{"formula": "YRhO₃", "sg": "Pnma", "xc": "r2SCAN", "electron effective mass me* along the a direction [m0]": 1.9, "electron effective mass along the c axis [m0]": 2.0}
{"formula": "SbH3SO4F6", "sg": "P-1", "xc": "r2SCAN+rVV10", "me* (8° from [100]) [m0]": 0.97, "me* at 5° from b [m0]": 1.0, "me* at 9° from the ab-plane normal [m0]": 1.2}
{"formula": "BaAg2Al", "sg": "R-3m", "xc": "r2SCAN", "mean Ba Bader volume [Å^3]": 31.2, "mean Ag Bader volume [Å^3]": 28.3, "mean Al Bader volume [Å^3]": 19.8}
{"formula": "Ba₂PdIn₂", "sg": "C2/m", "xc": "r2SCAN", "unscreened free-carrier plasma energy ħω_p [eV]": 2.84, "lowest bare plasma energy over all polarisations [eV]": 1.75, "lowest plasmon energy ħω_pl [eV]": 9.38, "plasmonic FOM (−Re ε/Im ε) at 633 nm": 0.33, "total solar absorptance of an opaque surface [%]": 44, "visible light transmission (VLT) through a 10 nm film [%]": 41}
{"formula": "LaₓSc₁₋ₓVO₄ (x = 0.75)", "sg": "I4₁/amd", "case": "random solid solution", "xc": "r2SCAN", "enthalpy of formation [eV/atom]": -3.23}
{"formula": "Rh₂CuSb", "sg": "Fm3̄m", "xc": "r2SCAN", "rhodium 4d density of states at the Fermi energy per eV per rhodium atom": 0.90, "copper 3d density of states at the Fermi energy per eV per copper atom": 0.094, "antimony 5s density of states at the Fermi energy per eV per antimony atom": 0.055, "antimony 5p density of states at the Fermi energy per eV per antimony atom": 0.44}
{"formula": "CuAlSnSe4", "sg": "I-4", "case": "Sn on Cu's site, in the growth that favours it most", "xc": "r2SCAN+rVV10 with HSE06 band edges", "remark": "further charges may be stable", "defect formation energy at mid-gap [eV]": 1.67}
{"formula": "La₅GaSe₈", "sg": "I4̄", "xc": "r2SCAN+rVV10", "La RMS displacement per axis at 0 K [Å]": 0.037, "Ga RMS displacement per axis at 0 K [Å]": 0.066, "Se RMS displacement per axis at 0 K [Å]": 0.044}
{"formula": "BaAl2S4", "sg": "Cccm", "xc": "vdW-DF2", "enthalpy of formation [eV/atom]": -1.94}
{"formula": "CuGaO₂ (011̄2) [R3̄m] with a Cu₂O (110) [Pn3̄m] overlayer", "xc": "r2SCAN+rVV10 with HSE06 band edges", "valence band lineup (Cu₂O measured from CuGaO₂) [eV]": 0.602, "conduction band lineup (Cu₂O measured from CuGaO₂) [eV]": 0.113}
{"formula": "SiC (110) [F4̄3m]/BN (110) [F4̄3m] interface", "xc": "r2SCAN+rVV10", "work of separation [J m-2]": 1.83, "closest atomic contact across the interface [Å]": 1.62, "potential step due to the interface dipole [eV]": -0.0892}
{"formula": "TaRe₂C₂", "sg": "P3̄m1", "xc": "r2SCAN", "B0 [GPa]": 369}
{"formula": "CdSnF₆", "sg": "R3̄", "case": "electron self-trapping", "xc": "r2SCAN", "E_trap [eV]": 0.05, "trap level below the conduction band edge [eV]": 1.59, "lattice deformation energy [eV]": 1.54}
{"formula": "KAsSe2", "sg": "Cc", "xc": "r2SCAN+D3", "atomic volume [Å³/atom]": 30.2, "lab value": "KAsSe2 (P1): volume 30.79 Å³/atom (diffraction)"}
{"formula": "TiTa", "sg": "P2₁/m", "xc": "r2SCAN", "mean Ti Bader volume [Å^3]": 13.6, "mean Ta Bader volume [Å^3]": 21.6}
{"formula": "Rb₃Pm₂HoTe₆", "sg": "C2/m", "xc": "r2SCAN+rVV10", "average electron effective mass [m0]": 0.49}
{"formula": "C₆H₆Ga₂F₂O₄", "sg": "P1̄", "xc": "HSE06+BSE", "electron–hole binding energy of the lowest direct excitonic state [eV]": 1.543, "energy of the lowest optically active exciton [eV]": 3.136, "n(589 nm) with excitonic effects": 1.836}
{"formula": "CoInTiTe₃", "sg": "P2₁/m", "xc": "r2SCAN+rVV10", "magnetic moment [μ_B/atom]": 0.00}
{"formula": "Cs₄Be₃O₅", "sg": "C2/c", "xc": "HSE06", "calculated smallest direct gap [eV]": 4.82, "calculated SOC-corrected band gap [eV]": 4.77}
{"formula": "KSn₄(PO₄)₃", "sg": "R3c", "xc": "r2SCAN", "avg. on-site spring constant k of K [N/m]": 49, "avg. on-site spring constant k of Sn [N/m]": 191, "avg. on-site spring constant k of P [N/m]": 981, "avg. on-site spring constant k of O [N/m]": 324}
{"formula": "HgZnTe2", "sg": "Pmn21", "case": "at 300 K", "xc": "r2SCAN+rVV10", "third-order force as a percentage of the second-order force for classical thermal displacements": 25, "percent 4-phonon contribution to τ⁻¹ of heat-carrying phonons": 36, "coherences' conductivity κC as a percentage of total lattice thermal conductivity": 7}
{"formula": "Ba₂CaBiO₆", "sg": "R3̄", "xc": "r2SCAN", "saturation magnetic polarisation Js [T]": 0.072, "spin polarisation P(EF) [%]": -100}
{"formula": "Li3FeV(PO4)2(OH)2", "sg": "P1", "xc": "r2SCAN+U", "nearest-neighbour H–O distance [Å]": 0.97, "nearest-neighbour P–O distance [Å]": 1.51, "nearest-neighbour Li–O distance [Å]": 1.95, "nearest-neighbour V–O distance [Å]": 1.95, "nearest-neighbour Fe–O distance [Å]": 2.09}
{"formula": "Zr₃Au₅", "sg": "P4/mmm", "xc": "r2SCAN", "absolute local spin moment on Zr including SOC [Bohr magnetons]": 0.18, "net spin moment μS from a spin-orbit calculation [μB per formula unit]": 0.39}
{"formula": "Ca2La2Ag2SeS5", "sg": "Cm", "xc": "PBEsol", "arithmetic mean of the Voigt and Reuss shear moduli [GPa]": 24.41, "polycrystalline Young's modulus (Hill) [GPa]": 63.58, "Poisson's ratio (Voigt–Reuss–Hill average)": 0.303, "vL (polycrystal) [km s⁻¹]": 4.247, "shear sound speed (polycrystalline) [km s⁻¹]": 2.259}
{"formula": "NaYCo₂F₈", "sg": "Cmmm", "xc": "r2SCAN+U shifted to the HSE06 gap", "direct absorption edge (α = 1 μm⁻¹) [eV]": 6.28, "calculated absorption threshold measured from the band-gap energy [eV]": 1.24, "direct absorption edge (α = 10 μm⁻¹) [eV]": 7.35, "α at 589 nm (direct transitions only) [per μm]": 0.00, "η_max of an ideal 0.5 μm thick solar cell (direct transitions only) [%]": 0.0}
{"formula": "HfNbONS2", "sg": "P21", "xc": "r2SCAN+rVV10", "cohesive energy [eV/atom]": 6.50}
{"formula": "SrAgAu₂Ga₂", "sg": "P3̄m1", "xc": "r2SCAN", "main component Vzz of the EFG tensor at Ga [×10²¹ V/m²]": 5.96, "EFG asymmetry parameter η at the Ga site": 0.00, "absolute value of the nuclear quadrupole coupling constant of gallium [MHz]": 24.6, "highest nuclear quadrupole resonance frequency of gallium [MHz]": 12.3}
{"formula": "CdIn₄As₄Se", "sg": "R3m", "xc": "r2SCAN", "lowest zone-center optical phonon frequency (negative if imaginary) [cm^-1]": 29.92, "orientation-averaged phonon thermal conductivity at 300 K [W m-1 K-1]": 10.47, "κL (⊥ c, 300 K) [W m-1 K-1]": 11.31, "κl,avg (300 K, no isotope scattering) [W m-1 K-1]": 10.54}
{"formula": "BaTa2As2O11", "sg": "R-3m", "case": "+4.5% shear strain between [1-100] and [11-20]", "xc": "r2SCAN", "mean nearest-neighbor separation [Å]": 1.824, "shortest As–X distance (X in the first shell) [Å]": 1.661, "first-shell As bond distance (max.) [Å]": 1.702}
{"formula": "magnesium aluminate spinel", "sg": "Fd3̄m", "xc": "MS2", "longitudinal elastic wave velocity [km s⁻¹]": 9.74, "transverse acoustic velocity [km s⁻¹]": 5.41, "T_Debye [K]": 837, "lab value": "longitudinal speed of sound 9.73 km/s (spinel, polycrystal), transverse speed of sound 5.66 km/s (spinel), Debye temperature 863 K (298 K, from elastic constants)"}
{"formula": "MnCo3Ga4", "sg": "P4/mmm", "xc": "LDA", "enthalpy of formation [eV/atom]": -0.28}